First-principles data

r2SCAN+rVV10 gives Cl₈H₂KP [No. 2] an energy above the convex hull of 33 meV/atom, a cohesive energy of 2.62 eV/atom and a density ρ of 2.23 g/cm³.
DFT (r2SCAN) gives AgAlCdTe₃ [No. 8] an atomic volume of 32.3 Å^3/atom.
DFT (r2SCAN) gives ClHORa [No. 62] an energy above the convex hull of 0.0 meV/atom, a cohesive energy of 4.27 eV/atom, a density ρ of 5.90 g/cm³ and a ΔE_f with SOC of -2.282 eV/atom.
r2SCAN+rVV10 with HSE06 band edges predicts that cubic FeCo (110)/cubic Cs₂PtCl₆ (110) (remark: this method failed a lab check: a barrier's change between two metals on one substrate) has an E_c − E_F at the interface of 0.498 eV and an E_F − E_v at the interface of 2.66 eV.
hybrid DFT (HSE06) predicts that Cu₂GaInTe₄ [No. 82] (+0.75% biaxial strain in the (110) plane) has a calculated min. direct gap of 1.121 eV, a strain energy of 0.975 meV/atom and an average in-plane normal stress (+ tensile, − compressive) of 0.705 GPa. In experiments on Cu2GaInTe4 (alloy, I-42d), the band gap is 1.27 eV (film, optical absorption).
hybrid DFT (HSE06) predicts that ZnTe [P63mc] has a calculated minimum direct band gap of 2.33 eV, a calculated band gap with SOC of 2.02 eV and a calculated minimum direct band gap with spin-orbit coupling of 2.02 eV. Experiment gives ZnTe (F-43m) a band gap of 2.26 eV. Experiment gives ZnTe (cubic, F-43m) a band gap of 2.2 eV (298 K).
HSE06 + spin-orbit coupling gives holes in Ag₂In₂S₅Zn [No. 8] a thermoelectric power (TEP) at 300 K with doping of 1e+18 per cubic centimetre of 532 uV/K, a thermoelectric power (TEP) at 300 K with doping of 1e+19 per cubic centimetre of 334 uV/K, a thermoelectric power (TEP) at 300 K with doping of 1e+20 per cubic centimetre of 140 uV/K and a thermoelectric power (TEP) at 300 K with doping of 1e+21 per cubic centimetre of 23 uV/K.
DFT (r2SCAN) gives MnPt₆Ti [No. 194] a magnitude of the Mn quadrupole coupling constant of 0.917 MHz and a highest ν_NQR(Mn) of 0.274 MHz.
DFT (r2SCAN) gives As₂In₅PSb₂ [No. 44] a d_max from In to its first coordination shell of 2.828 Å.
MACE-MPA-0 (machine-learned potential) predicts that AsK₂O₈PSr₂ [No. 38] has a frequency of the lowest Γ-point optical mode (negative values denote imaginary frequencies) of 50.48 1/cm.
r2SCAN+rVV10 gives KYPuCl6 [P-31c] a density of states effective mass for electrons of 4.1 m_e, a N_C (300 K) of 2.1e+20 per cm³, a separation between the lowest conduction band and the next one of the same spin of 0.00 eV, a separation between E_c↑ and E_c↓ of 0.16 eV, a density-of-states mass m_d* for holes of 26 m_e and an effective density of states at the valence band edge at 300 K of 3.2e+21 per cm³.
BEEF-vdW gives HfTiNi2Cu2In2 [P-4m2] (P-4m2 order with 33% unlike pairs) a density of electronic states g(E) within roughly 0.4 eV on either side of the Fermi level of 0.509 states/eV per atom.
r2SCAN+rVV10 gives the Ti₃C₂Cl₂/1L-WSe₂ contact an unrelaxed separation energy per unit area of 0.272 J m⁻², a height of the monolayer above the substrate surface of 3.449 Å, a WF of the contact of 4.522 eV and a shift of the vacuum level caused by the 2D overlayer of 0.078 eV.
HISS gives zinc oxide (ZnO) [No. 87] a calculated min. direct gap of 3.670 eV. Measurements on ZnO (P63mc) find a band gap of 3.44 eV (0 K).
r2SCAN+rVV10 predicts that Al₂AsBi [No. 122] has a density ρ of 5.23 g/cm³, an energy above the convex hull of competing phases of 44 meV/atom and a cohesive energy of 3.53 eV/atom.
r2SCANh gives bismuth niobate (BiNbO₄) [No. 9] a calculated band gap of 3.81 eV. Experiment gives BiNbO4 (Pnna) an optical gap of 3.08 eV (at an unstated temperature, by diffuse reflectance, on a polycrystal).
r2SCAN+rVV10 shifted to the HSE06 gap gives Se₃TeZr₂ [No. 9] a long-wavelength limit of the optical refractive index n_∞ of 3.45, an ion-clamped dielectric constant of 11.9, an index of refraction n for 589 nm light of 3.70, an optical birefringence (λ → ∞) of 0.823, a 589 nm birefringence of 0.666 and a direct-transition absorption onset at α = 1 × 10⁴ cm⁻¹ of 1.31 eV.
DFT-PBEsol gives CdHLiSe [No. 166] a hole eff. mass (directional harmonic avg.) of 0.559 m_e.
hybrid DFT (HSE06) gives moganite-type aluminum phosphate an ion-clamped dielectric constant of 2.29, a real part of the refractive index of 1.51, a birefringence magnitude of 0.012, an optical reflectivity at photon energies below E_g of 0.042 and an optical polarizability of 5.53 Å³ per formula unit. In the lab, AlPO4 (P3221) shows an electronic permittivity of 2.32 (in the basal plane, optical value quoted from Weber's handbook). In the lab, AlPO4 (berlinite, hexagonal, P3121) shows a refractive index of 1.529 (at 589 nm).
DFT (r2SCAN) gives a neutral vacancy on the Al sublattice (V_Al) (site 3 of 3) in Al₄La₂Pt₃Sn [No. 115] (30-atom cell) a density of electronic states g(E) within roughly 0.4 eV on either side of the Fermi level of 0.589 states/eV per atom.
r2SCAN+U gives NiFe3O5F [P21] a density ρ of 5.26 g/cm³ and an energy above the convex hull of competing phases of 31 meV/atom.
r2SCAN+rVV10 gives Ba5Bi2P [C2/c] a minimum Ba–P interatomic distance of 3.15 Å and a minimum Ba–Bi interatomic distance of 3.54 Å.
r2SCAN+rVV10 and r2SCAN gives CdAlSbTe [R3m] a Fröhlich polaron constant α of conduction electrons of 0.172, a polaronic binding energy of a conduction electron of 4.3 meV, a polaron-renormalized electron effective mass of 0.10 m_e, a Fröhlich electron-phonon coupling parameter for holes of 0.346, a hole-polaron binding energy E_b of 8.7 meV and a polaron effective mass m_p* (holes) of 0.40 m_e.
hybrid DFT (HSE06) predicts that CaCuF₅ [No. 15] has a calculated band gap of 3.58 eV.
Boltzmann equation in r2SCAN predicts that cubic spinel zinc indate has a relative coherence contribution to the lattice thermal conductivity at 300 K (BTE, r2SCAN) of 2.00 %, a lattice thermal conductivity anisotropy ratio κ_max/κ_min at 300 K (BTE, r2SCAN) of 1.00, a smallest eigenvalue of the κ_L tensor at 300 K (r2SCAN-BTE) of 18.20 W/(m K), a r2SCAN BTE mode-averaged phonon linewidth normalized by frequency at 300 K of 1.50 % and an isotropic average of the lattice thermal conductivity tensor at 300 K (Boltzmann transport, r2SCAN meta-GGA) of 18.20 W/(m K).
DFT (r2SCAN) gives Sc5SiSe4 [I4/m] an energy of the highest-frequency phonon mode of 47 meV.
DFT (r2SCAN) gives Fe₂GaSi [No. 221] a real part of the relative permittivity at 633 nm of 6.5 and an imaginary part of the dielectric constant at a wavelength of 633 nm of 23.
HSE06+D3(BJ) predicts that C₁₈H₁₀F₃NO₆S₄ [No. 2] (at 3 GPa) (remark: doubtful: the cell isn't fully relaxed) has an atomic volume of 10.0 Å^3/atom. When C18H10F3NO6S4 (P-1) at ambient pressure is measured, the volume is 11.74 Å³/atom (300 K, diffraction).
hybrid DFT (HSE06) predicts that a Zr–Ba defect pair (Zr_Hf–Ba_Hf) in baddeleyite-type hafnium oxide (remark: the host may rearrange around Ba_Hf–Zr_Hf(+1); a lower state of Ba_Hf–Zr_Hf(+1) may be missing; the host may rearrange around Ba_Hf(+1); a lower state of Ba_Hf(+1) may be missing) has a pairing energy for Fermi level at the host's own trapped hole's level (energy cost of separating the pair) of -0.02 eV.
DFT-PBEsol predicts that Ac₄N₂Se₃ [No. 12] has a maximum zone-centre vibrational frequency of the computational cell of 541.8 1/cm.
DFT (r2SCAN) predicts that O₉Sr₃W₂ [No. 15] (at 300 K) has a wavenumber below which vibrational modes carry 50% of the heat current of 77 1/cm and a wavenumber below which vibrational modes carry 90% of the heat current of 373 1/cm.
HSE06 + spin-orbit coupling predicts that electrons in AlVO4 [C2221] has a thermoelectric power (TEP) at 900 K with doping of 1e+18 per cubic centimetre of -839 uV/K, a thermoelectric power (TEP) at 900 K with doping of 1e+19 per cubic centimetre of -641 uV/K, a thermoelectric power (TEP) at 900 K with doping of 1e+20 per cubic centimetre of -442 uV/K and a thermoelectric power (TEP) at 900 K with doping of 1e+21 per cubic centimetre of -244 uV/K.